formula & space group & expt. & theory & net moment [μB per atom] \\
\hline
Mn$_3$As$_2$ & P$\bar{3}$m1, no. 164 & Mn3As2 (C2/m): net moment = 0.198 μB/atom (in a field of 10 kOe, at a low temperature, by magnetometry, on a powder) & r²SCAN+rVV10 & 0.00 \\
AuSnF$_8$ & Cc, no. 9 & - & r2SCAN & 0.00 \\